Simulation summary

Formula & Symmetry & expt. & Method & Result \\
\hline
Mn2Fe & I4/mmm & - & r2SCAN meta-GGA & maximum local magnetic moment 3.31 μB; magnetisation μ0M 0.00 T; magnitude of the spin polarisation P at the Fermi energy 0.00 %; energy of the lowest non-ferromagnetic order relative to the ferromagnetic state -151.8 meV per magnetic atom \\
LiAlH4 & I41/a & LiAlH4 (monoclinic, P21/c): density 0.917 g/cm³ & r2SCAN+rVV10 & G 17.4 GPa; elastic modulus 42.6 GPa; Poisson's ratio 0.23; ρ_calc 1.20 g cm⁻³; hydrostatic bulk modulus 25.7 GPa; Ranganathan–Ostoja-Starzewski anisotropy index 0.54 \\
Be4SiN4 & Cm & - & r2SCAN meta-GGA & ρ_calc 2.96 g cm⁻³; energy relative to competing phases 41 meV/atom; E_coh 5.59 eV/atom \\
Ni2TiIn & Fm-3m & a = 6.098 Å (X-ray diffraction) & B3LYP & lattice parameter a 6.141 angstrom \\